* Ta2O5 (No. 141): DFT-r2SCAN bulk modulus 235 GPa
* CaMgPuN3 (P21/m): DFT-r2SCAN energy of formation -1.2 eV per atom
* fcc Cu(111)/rhombohedral RbNdS2(0001): r2SCAN+rVV10 (remark: this method failed a lab check: work of separation) work of separation 0.34 J/m²
* amorphous Ge20Si16Sb7Se57: r2SCAN with HSE06's shift (remark: a learned potential made the glass; this method failed a lab check: Tauc gap, between like materials) calculated Tauc gap 1.458 eV
* Ti3Ni4Si4 (No. 71): DFT-r2SCAN (remark: metallic, and in good metals electrons carry most of the heat) bulk over shear modulus 1.65, longitudinal sound speed 7.66 km/s, transverse sound speed 4.43 km/s, mean sound speed 4.92 km/s, Debye temperature 626 K, minimum lattice thermal conductivity 1.7 W/(m K)
* Cu2MgSiTe3S (No. 8), calculated at 300 K: r2SCAN+rVV10 frequency below which heat is carried (50%) 30 cm-1, frequency below which heat is carried (90%) 68 cm-1
* SrCuScSeS2 (Cmcm): HSE06 with spin–orbit coupling undoped Seebeck coefficient (900 K) -39 μV/K
* SrCu2GeSe4 (Ama2), Li on Sr's site, in the growth that favours it most: r2SCAN with HSE06 band edges formation energy with Fermi level at valence band top (charge 0) 1.30 eV, formation energy with Fermi level at valence band top (charge -1) 1.39 eV
* C4H14B5NO11 (P-1): r2SCAN+rVV10 electron density of states mass 0.92 m_e, effective density of conduction states at 300 K 2.2e+19 per cm³, distance to the next conduction band 0.95 eV, hole mass 41 m_e, hole density of states mass 15 m_e, effective density of valence states at 300 K 1.5e+21 per cm³
* InGaO3 (Cmc21): HSE06+BSE refractive index at 589 nm with excitons 2.016
* CaPdO3 (No. 74): DFT-HSE06 calculated least direct gap 1.62 eV, calculated band gap with spin-orbit coupling 1.21 eV
* NdBr3 (No. 63): r2SCAN+rVV10 shifted to the HSE06 gap refractive index at long wavelengths 2.07, electronic permittivity 4.27, refractive index at 589 nm 2.13, birefringence at long wavelengths 0.100, birefringence at 589 nm 0.112, Abbe number 24
* tetragonal Mo3B2(201)/orthorhombic ThSe2(101): r2SCAN+rVV10 shortest distance across 2.12 Å, interface dipole -0.546 eV
* La2RuPd (No. 38): DFT-r2SCAN unscreened plasma energy of free electrons 2.95 eV, least unscreened plasma energy over polarisations 2.64 eV, lowest plasmon 12.06 eV, plasmonic quality −ε1/ε2 at 633 nm 0.02, sunlight absorbed by an opaque piece 45 %, daylight through a 10 nm film 24 %
* HgBe3S2Se2 (No. 35): r2SCAN-L energy of formation -0.7 eV per atom
* Fr2UI6 (No. 225): r2SCAN+U volume 50 Å³ per atom
* Co2O(PO4) (No. 15), calculated at 300 K: r2SCAN+U lattice thermal conductivity within one 100 nm grain (a) 5.8 W/(m K), lattice thermal conductivity within one 100 nm grain (b) 5.3 W/(m K), lattice thermal conductivity within one 100 nm grain (c) 4.4 W/(m K)
* Mg6Rh5Sn (No. 71): DFT-r2SCAN plasma frequency 4.00 eV, rms Fermi velocity 6.51 ×10⁵ m/s, resistivity times mean free path 21.4 ×10⁻¹⁶ Ω m², lowest plasma frequency 3.56 eV, highest plasma frequency 4.29 eV, resistivity times mean free path along best axis 18.7 ×10⁻¹⁶ Ω m²
* CaAl2Sn2 (P-3m1): DFT-HSE06 calculated band gap with spin-orbit coupling 0.00 eV
* cubic Zn3N2, conduction-band electrons: r2SCAN with spin–orbit coupling (remark: The undoped crystal's own electrons and holes change the coefficient by 10 μV/K or more up to 10¹⁸ per cm³ at 600 K and up to 10¹⁹ at 900 K, and the second set's often at heavier doping and lower temperature too. Those values hang on the gap, and on giving electrons and holes the same relaxation time. r2SCAN usually makes a gap too narrow. HSE06 gives these bands a gap of 0.93 eV) highest power factor over relaxation time (with a coefficient of at least 100 microvolt per K, 300 K) 0.54 ×10¹⁰ W/(m K² s), highest power factor over relaxation time (with a coefficient of at least 100 microvolt per K, 600 K) 1.5 ×10¹⁰ W/(m K² s)
* GdAu (No. 63): DFT-r2SCAN shear modulus 23.6 GPa, Young's modulus 64.9 GPa, Poisson ratio 0.37, density 12 g/cm³, hydrostatic bulk modulus 84.3 GPa, universal anisotropy index 2.6
* orthorhombic GeS(100): r2SCAN+rVV10 surface ionization energy 5.1 eV [experiment: GeS (orthorhombic layered, Pnma): surface ionisation energy = 5.74 eV (XPS)]
* Zn2OS (No. 59): HISS hole mass (harmonic mean over directions) 0.552 m_e, highest zone-centre vibration of the computed cell 544.8 cm⁻¹
* MnPd9Sn2 (No. 123): DFT-r2SCAN electrons per atom (filled shells, Sn 5p) 2.4, band centre from the Fermi level (filled shells, Sn 5p) -4.25 eV
* Hf3N4 (C2/m), S on N's site, site 4i at 0.15 0 0.34: DFT-HSE06 (remark: further charges may be stable) transition level above valence band (+1/0) 1.89 eV, transition level below conduction band (+1/0) 0.00 eV
* LiScO2 (No. 141): GW (G0W0 from r2SCAN) calculated band gap 6.8 eV
* Tl2PbZrSe4 (No. 15): r2SCAN+rVV10 bulk over shear modulus 1.85, longitudinal sound speed 3.16 km/s, transverse sound speed 1.77 km/s, mean sound speed 1.97 km/s, Debye temperature 193 K, minimum lattice thermal conductivity 0.40 W/(m K)
* La6Fe2Zn (Immm): DFT-r2SCAN mean Bader basin volume (La) 30.1 Å³, mean Bader basin volume (Fe) 24.4 Å³, mean Bader basin volume (Zn) 34.5 Å³
* La2Ir3Pd2B4 (No. 69): DFT-r2SCAN (remark: metallic, and in good metals electrons carry most of the heat) bulk over shear modulus 2.71, longitudinal sound speed 4.99 km/s, transverse sound speed 2.48 km/s, mean sound speed 2.78 km/s, Debye temperature 338 K, minimum lattice thermal conductivity 0.92 W/(m K)
* MgHgO2 (No. 166), Hg-on-Mg antisite defect, μi fixed by the host's decomposition phases: r2SCAN with HSE06 band edges formation energy with Fermi level at valence band top (charge +2) -0.48 eV, formation energy with Fermi level at valence band top (charge +1) -0.03 eV, formation energy with Fermi level at valence band top (charge 0) 1.00 eV, formation energy with Fermi level at valence band top (charge -2) 8.23 eV
* KLu(CO3)2 (No. 15): DFT-r2SCAN field gradient Vzz (K) 0.94 ×10²¹ V/m², field gradient's asymmetry (K) 0.30, quadrupole coupling size (K) 1.38 MHz, highest NQR line (K) 0.698 MHz, field gradient Vzz (Lu) -10.2 ×10²¹ V/m², field gradient's asymmetry (Lu) 0.85
* K3ScBr6 (P21/c): DFT-HSE06 calculated band gap 4.8 eV